AgRhF4 (space group P21/c) by r²SCAN + spin-orbit coupling (remark: The undoped crystal's own electrons and holes change the coefficient by 10 μV/K or more up to 10¹⁸ per cm³ at 600 K and up to 10¹⁹ at 900 K, and the second set's often at heavier doping and lower temperature too. Those values hang on the gap, and on giving electrons and holes the same relaxation time. r2SCAN usually makes a gap too narrow. HSE06 gives these bands a gap of 2.27 eV) => intrinsic conductivity normalised by the relaxation time τ at 600 K 0.0027 ×10¹⁸ per Ω m s, intrinsic conductivity normalised by the relaxation time τ at 900 K 0.068 ×10¹⁸ per Ω m s
tetragonal TlInSe2 (space group I4/mcm) by r²SCAN0 => calculated band gap 2.09 eV [experiment: band gap 1.18 eV (300 K, optical absorption edge)]
Li2CdF6 (space group Fm-3m, No. 225) by LDA => volume per atom 12.0 Å^3/atom
TiRh4Zn2Mg (space group P4/mmm, No. 123) by PBEsol+DMFT => largest local d moment surviving at long times in the paramagnet 0.071 Bohr magnetons, highest instantaneous on-site magnetic moment of the d electrons 1.535 Bohr magnetons, mass enhancement m*/m 1.116